Simulation summary

We ran GGA-PBEsol on tetragonal hafnium ruthenium palladium silicide HfRuPdSi₂ (I4̄m2) and found that its lowest optical phonon frequency at Γ (imaginary shown as negative) is 94.75 1/cm, its phonon-limited basal-plane resistivity at 300 K is 28.74 uOhm cm, its e-ph resistivity at 300 K (I ∥ c) is 15.10 uOhm cm, its electron-phonon coupling constant λ is 0.440 and its electronic mean free path at T = 300 K is 6.261 nm. When rhombohedral EuSrAsI (R3m) is calculated with HSE06, the computed bandgap is 1.0 eV. When orthorhombic cesium copper zinc selenide CsCuZn₂Se₃ (Ama2) is calculated with r²SCAN+rVV10, the D_calc is 5.52 g/cm³ and the cohesive energy per atom is 3.16 eV atom⁻¹. We ran MACE-MPA-0 (machine-learned potential) on gallium-I and found that its lowest optical phonon frequency at Γ (imaginary shown as negative) is 61.71 1/cm. When a 10 µm thick 3C-BN layer doped at 2 × 10¹⁵ cm⁻³ is calculated with Quantum ESPRESSO (PBE), the breakdown voltage V_B is 3450 V, the field at which the electron impact ionization coefficient reaches 10⁴ cm⁻¹ is 7.22 MV/cm and the hole ionisation threshold energy is 6.37 eV. When orthorhombic lanthanum titanium trioxide (LaTiO₃) (Imma) (double counting: following, kelvin: 600) is calculated with PBEsol+DMFT at 600 K, paramagnetic, the DMFT gap in the paramagnetic phase is 0.0 eV, the DMFT mass renormalization is 2.3, the γ_DMFT per f.u. is 15.2 mJ/(mol K²), the max. long-lived local moment m_z (DMFT, PM phase) is 0.6 μB and the largest equal-time local moment along one axis in DMFT is 1.34 μB. When LaTiO3 (phase not stated) is measured, the band gap is 0.2 eV (Mott insulating phase, approximate). When SrRu4Sb12 (Im-3) is calculated with PBEsol, at 300 K with vibrations, the V(300 K) from PBEsol including phonons is 23.77 Å³ per atom. We ran r²SCAN on tetragonal Hf₃GeO₈ (I4̄2m) and found that its D_calc is 9.42 g/cm³ and its cohesive energy per atom is 7.11 eV atom⁻¹. When CeFe4B4 (P42/n) is calculated with r²SCAN, the D_calc is 7.10 g/cm³, the decomposition energy ΔE_d (compound minus competing phases) is 58 meV per atom, the cohesive energy per atom is 5.58 eV atom⁻¹ and the DOS(E_F) is 0.88 per eV per atom. We ran r²SCAN on tetragonal cesium sodium cobalt arsenide CsNaCo₄As₄ (P4/mmm) and found that its K_0 is 55 GPa. When B1 calcium selenide (+1% uniaxial strain along [001]) is calculated with GW (G0W0 from PBE), the computed bandgap is 3.6 eV. Experiment gives unstrained CaSe (Fm-3m) a band gap of 3.85 eV. When In2NAs (P-4m2) is calculated with GGA-PBEsol, the volume is 21 Å³ per atom. When tetragonal Pt₂GeSi (P4/mmm) (on the lattice of Ru2GeSi) is calculated with SevenNet-l3i5 (machine-learned potential) (remark: without LO-TO splitting), the highest optical phonon frequency at Γ is 253 1/cm. We ran r²SCAN on rhombohedral calcium ytterbium nitride Ca₃YbN (R3m) and found that its D_calc is 3.45 g/cm³, its cohesive energy per atom is 3.10 eV atom⁻¹ and its DOS(E_F) is 0.608 per eV per atom. We ran GGA-PBEsol on tetragonal magnesium cadmium sulfide MgCdS₂ (P4̄m2) (remark: without LO-TO splitting) and found that its highest optical phonon frequency at Γ is 341 1/cm. When tetragonal manganese telluride (MnTe) (P4/nmm) is calculated with HSE06, the computed smallest direct gap is 2.41 eV. In experiments on MnTe (NiAs type, P63/mmc), the smallest direct gap is 1.3 eV (approximate). When rock salt sodium hydride is calculated with GGA-PBEsol, the volume is 14 Å³ per atom. Measurements on it find a volume of 14.53 Å³/atom (diffraction). When hexagonal potassium antimonide is calculated with HSE06@PBE, the computed lowest direct bandgap is 1.033 eV. Experiment gives it a band gap of 1.1 eV (α). We ran GGA-PBEsol on rock-salt PbSe (Fm-3m) and found that its volume is 28 Å³ per atom. In experiments on it, the volume is 28.45 Å³/atom (120 K, diffraction). We ran MACE-MPA-0 (machine-learned potential) on monoclinic beryllium cobalt oxide Be₅CoO₆ (Cm) (remark: not the ground state) and found that its lowest optical phonon frequency at Γ (imaginary shown as negative) is 118.8 1/cm. When an atomically thin sheet of rhombohedral antimony selenide (R3̄m) (1 layer) is calculated with PBE+D4, the cleavage energy E_cl is 0.4 J/m^2. When tetragonal calcium carbide (CaC₂) (I4/mmm) (+0.8% biaxial strain in the (100) plane) is calculated with r²SCAN (remark: without LO-TO splitting), the highest optical phonon frequency at Γ is 1902 1/cm. Experiment gives unstrained CaC2 (I4/mmm) a highest zone-centre phonon of 1864 cm⁻¹ (powder, Raman at room temperature). We ran PET-MAD-S 1.6 (machine-learned potential) on rhombohedral MoSiC₂ (R3m) and found that its G_VRH is 108.4 GPa, its polycrystalline Young's modulus (Hill) is 278.2 GPa, its elastic stiffness c11 is 387.7 GPa, its elastic stiffness c12 is 127.1 GPa, its elastic stiffness c13 is 115.0 GPa and its elastic stiffness c33 is 435.0 GPa. When Ti5(CN2)N5 (P4/mmm) is calculated with r²SCAN, the D_calc is 4.38 g/cm³, the decomposition energy ΔE_d (compound minus competing phases) is 58 meV per atom, the cohesive energy per atom is 6.40 eV atom⁻¹ and the DOS(E_F) is 0.23 per eV per atom. When Fe4CoPd (Pm) is calculated with LDA, the computed bandgap is 0.0 eV. When WVGeSi3 (P4mm) is calculated with GGA-PBEsol, the electrical resistivity at 300 K is 18 uOhm cm. We ran GGA-PBEsol on D03 Cu₃Al (+2.4% biaxial strain in the (001) plane, other dimensions held) and found that its lowest optical phonon frequency at Γ (imaginary shown as negative) is 141.5 1/cm. We ran HSE06 on hexagonal rubidium aluminum carbide RbAlC₄ (P6₂22) and found that its computed smallest direct gap is 5.27 eV. We ran r²SCAN+rVV10, for the best-conducting or the mean polarisation on hexagonal lithium platinum nitride Li₂PtN (P6/mmm) and found that its interband onset energy (interband ε₂ = 1, best-conducting or average polarisation) is 0.60 eV and its energy ħω_pl of the lowest plasma resonance (highest-conductivity or mean polarisation) is 4.67 eV. We ran r²SCAN on trigonal K₂PtAs₂S₆ (P3̄) and found that its static relative permittivity is 10. When a sheet of Al3Se2S is calculated with PET-OMat-S (machine-learned potential), the E_form is -0.8 eV atom⁻¹. We ran r²SCAN on monoclinic Ta₆Ni₇Ir₂Pt₅ intermetallic (Cm) and found that its D_calc is 16.73 g/cm³, its cohesive energy per atom is 6.70 eV atom⁻¹ and its DOS(E_F) is 0.399 per eV per atom.